compound & space group & system & lab value & functional & remark & result \\
\hline
HfSiC2 & R3m & +1.2% biaxial strain in the (0001) plane & - & GGA-PBEsol & - & energy relative to the unstrained cell 3.813 meV/atom; mean in-plane stress, positive in tension 3.876 GPa \\
NaAuTe & Pmma & - & - & rev-vdW-DF2 & - & net magnetic moment 0.00 μB/atom \\
C14 Laves phase TiFe2 & - & - & ordered moment 1.4 μB (for Fe, the largest, on the 6h site, at 4 K) & GGA-PBE & doubtful & density of states within about 0.4 eV of the Fermi level 1.109 states/eV per atom; spin polarisation near the Fermi level -7.80 %; largest spin moment on one atom 1.558 μB \\
zinc blende Si0.5Ge0.5 & - & -0.8% isotropic strain within the (001) plane & - & PET-OMat-S (machine-learned potential) & - & volume 21.7 Å³/atom \\
KBeH3 & Immm & - & KBeH3 (P21/c): volume 16.82 Å³/atom (diffraction) & r²SCAN & - & volume 19.6 Å³/atom \\
Ca6Ge2Se3S5 & Cm & - & - & HSE & - & calculated least direct gap 1.54 eV; density 3.36 g/cm³; energy above competing phases 33 meV/atom \\
MgAuBr & P-3m1 & - & - & r2SCAN+rVV10 & - & density 7.20 g/cm³; energy above competing phases 197 meV/atom; cohesive energy 3.26 eV/atom \\
Ti & Fm-3m & - & - & GGA-PBEsol & - & density of states within about 0.2 eV of the Fermi level 1.647 states/eV per atom; mean Fermi velocity 3.551 10⁵ m/s \\